crystal	symmetry	case	theory	remark	result	observed
tetragonal Hf2Ni2Pd	P4/mbm	-	DFT (r2SCAN)	-	Ni quadrupolar coupling constant CQ (absolute value) 31.4 MHz; highest pure quadrupole resonance frequency of nickel 15.7 MHz; main component Vzz of the EFG tensor at Pd 10.7 ×10²¹ V/m²; EFG asymmetry parameter η at the Pd site 0.00; Pd quadrupolar coupling constant CQ (absolute value) 171 MHz; highest pure quadrupole resonance frequency of palladium 51.2 MHz	-
Mo0.25W0.75S2 on MoSTe	-	-	r2SCAN+rVV10 with HSE06 band edges	this method failed a lab check: barrier for holes	valence band discontinuity ΔEv (positive if higher in the bottom layer) 1.16 eV	-
BaAl2GeS6	P1	at 300 K	DFT (r2SCAN)	-	lattice thermal conductivity along the a axis 1.0 W/m-K; b-axis lattice thermal conductivity 1.0 W/m-K; LTC along the c-axis 1.0 W/m-K	-
cubic GaAl3N4	P-43m	+1.5% equibiaxial strain in (111), other strain components zero	HSE06+BSE	-	refractive index at λ = 589 nm from the Bethe–Salpeter equation 2.288	-
monoclinic Zr2Cr2Si2C	C2/m	-	DFT (r2SCAN)	-	bulk modulus B 156 GPa	-
orthorhombic CdGaSbTe	I212121	-	r2SCAN+rVV10	-	shear modulus of elasticity 21 GPa; elastic modulus 55 GPa	-
tetragonal SrPb2Bi	P4/mmm	+1.6% equibiaxial strain in (110), other strain components zero	LDA (VWN)	doubtful	mean density of states in a window of roughly ±0.2 eV centred on EF 0.572 states/eV per atom	-
orthorhombic La2Al4O9	Pbam	electrons	r2SCAN+SOC	-	thermopower at room temperature for a doping level of 1e+18 cm⁻³ -675 μV/K; thermopower at room temperature for a doping level of 1e+19 cm⁻³ -478 μV/K; thermopower at room temperature for a doping level of 1e+20 cm⁻³ -287 μV/K; thermopower at room temperature for a doping level of 1e+21 cm⁻³ -122 μV/K	-
tetragonal Ca3Pd2Ag	P4/mmm	(103) surface plane, terminated by Ca3Pd2Ag over Ca3Pd2Ag	DFT (r2SCAN)	-	surface energy 0.72 J m⁻²	-
tetragonal NbVMn2	P4/mmm	-	DFT (r2SCAN)	-	maximum ρλ over the transport axes 9.25 ×10⁻¹⁶ Ω m²; current spin polarization 7 %	-
triclinic Fe7(AsO4)6	P-1	-	r2SCAN+U	-	shear modulus of elasticity 47 GPa; elastic modulus 122 GPa	-
tetragonal Ca2FeAlAsO3	P4/nmm	-	DFT (r2SCAN)	-	nearest-neighbour Al–O distance 1.79 Å; nearest-neighbour Ca–O distance 2.25 Å; nearest-neighbour Fe–As distance 2.43 Å	-
monoclinic SrRh(PO4)2	C2/m	-	hybrid DFT (HSE06)	-	maximum absolute site-projected moment within Rh spheres 0.51 μ_B	-
rhombohedral RbN3	R-3m	-	hybrid DFT (HSE06)	doubtful	hole effective mass (harmonic mean over directions) 2.179 m0	-
LaMg2Pt	Cmcm	-	DFT (r2SCAN)	-	C11 91.6 GPa; C12 50.5 GPa; C13 57.9 GPa; C22 114 GPa; C23 35.6 GPa; C33 86.5 GPa	-
orthorhombic WMoS4	Amm2	molybdenum self-interstitial	r2SCAN+rVV10 with HSE06 band edges	-	number of unpaired electrons per defect of charge +1 1; number of unpaired electrons per defect of charge 0 0.00; number of unpaired electrons per defect of charge -1 1	-
orthorhombic V3BO6	Pnma	-	r2SCAN+U	-	mean Bader atomic volume of vanadium 8.2 Å³; mean Bader atomic volume of boron 1.2 Å³; mean Bader atomic volume of oxygen 11.8 Å³	-
LaLu0.5Al0.5O3/PbTi0.25Hf0.75O3 heterostructure on a (001) LaLu0.5Al0.5O3 substrate	-	-	a dielectric-dependent hybrid+SOC	this method failed a lab check: barrier for electrons	conduction band discontinuity ΔEc (positive if higher in the second layer) -2.857 eV	-
hexagonal Zr4AuGeC2	P-6m2	-	DFT (r2SCAN)	-	unscreened plasma energy of the conduction electrons 3.39 eV; smallest principal value of unscreened ħω_p 1.95 eV; ħω of the lowest plasmon 16.49 eV; solar absorptance at zero transmittance 45 %; T_lum (film thickness 10 nm) 25 %; spectral width of the hyperbolic regime 0.00 eV	-
amorphous zirconium tantalum aluminum hafnium oxide (Ta/(Zr+Ta+Al+Hf) = 0.27, Al/(Zr+Ta+Al+Hf) = 0.26, Hf/(Zr+Ta+Al+Hf) = 0.15)	-	-	r2SCAN+rVV10	a learned potential made the glass	ion-clamped dielectric constant 4.20; static dielectric constant ε0 18.5	-
LiTi3O4	C2/m	-	DFT (r2SCAN)	-	total magnetic moment per atom 0.00 μB per atom	-
DyCu4In	F-43m	-	DFT (r2SCAN)	-	bulk modulus B 118 GPa	-
trigonal PbAl2Ti2O8	P-3	-	DFT (r2SCAN)	-	CBM effective mass 5.90 m0	-
tetragonal Ca3Ti2O7	I4/mmm	-	hybrid DFT (HSE06)	-	calculated electronic band gap 3.40 eV	Ca3Ti2O7 (Cmc21): band gap = 3.94 eV (single crystal, 300 K, optical absorption)
tetragonal Pt4PdZn5	P4/mmm	-	DFT-PBEsol	-	volume per atom 13.9 A^3/atom	-
CsTbS2	R-3m	electrons	hybrid DFT (HSE06)	-	thermopower at 900 K for a doping level of 1e+18 cm⁻³ -654 μV/K; thermopower at 900 K for a doping level of 1e+19 cm⁻³ -456 μV/K; thermopower at 900 K for a doping level of 1e+20 cm⁻³ -262 μV/K; thermopower at 900 K for a doping level of 1e+21 cm⁻³ -99 μV/K	-
HfPd3Pt4	Immm	-	DFT (r2SCAN)	-	occupation n_5d per Hf atom 2.8; mean energy of the filled hafnium 5d states measured from the Fermi level -3.51 eV; occupation n_4d per Pd atom 9.2; mean energy of the filled palladium 4d states measured from the Fermi level -3.19 eV; occupation n_5d per Pt atom 9.0; mean energy of the filled platinum 5d states measured from the Fermi level -3.11 eV	-
monoclinic Cs2Na3Br5	C2/m	-	r2SCAN+rVV10	-	calculated electronic band gap 4.62 eV	-
hexagonal CuF3	P6322	-	DFT (r2SCAN)	-	CBM effective mass 4.00 m0	-
orthorhombic YBe2B4O8(BO3)	Pna21	-	DFT (r2SCAN)	-	VB1–VB2 splitting 0.00 eV	-
hexagonal YCu4Zn	P-6m2	spin-orbit: if heavy	DFT (r2SCAN)	-	phonon-limited resistivity along the most conductive direction at room temperature 12.28 μΩ·cm; ratio of the largest to the smallest principal resistivity 1.65; Ziman resistivity ρe-ph at T = 77 K (r²SCAN plus SOC correction, if any) 3.17 μΩ·cm; phonon-limited TCR at room temperature (r2SCAN, including any SOC correction) 0.350 % per K; τ_Drude (300 K, r2SCAN, SOC-corrected where applicable) 8.3 fs; unscreened free-carrier plasma energy (r2SCAN meta-GGA, any SOC correction included) 5.95 eV	-
BiSnBS4	P21	Bi vacancy, in the growth that favours it most	r2SCAN+rVV10 with HSE06 band edges	further charges may be stable	defect formation enthalpy with the Fermi energy at midgap 1.38 eV	-